Simulation summary

Crystal  Symmetry  Case  Method  Theoretical band gap [eV]  experiment
Na6ZnSe3S  P63mc  -  DFT-LDA  1.69  -
Ce₂SbON  Cmme, No. 67  -  HSE  0.33  -
WC-type molybdenum phosphide  -  [0001] axis strained uniaxially by +1.6%  r²SCAN  0.00  unstrained MoP (P-6m2): band gap 0 eV (a metal, no gap)
rock-salt cadmium telluride  Fm-3m, No. 225  -  GGA-PBE  0.00  CdTe (zinc blende, F-43m): band gap 1.47 eV (298 K)
Th₂CO₂  P-3m1, No. 164  -  r²SCAN  1.49  -
TaWTe4  Pm  -  vdW-DF-cx  0.00  -
lithium carbodiimide (Li₂CN₂)  I4/mmm, No. 139  -  r2SCAN+rVV10  3.93  -
ordered In₀.₅Ga₀.₅P  P-4m2, No. 115  constrained to the InGaAs₂ lattice  HSE  1.10  unstrained In0.5Ga0.5P (alloy, F-43m): band gap 1.85 eV (direct)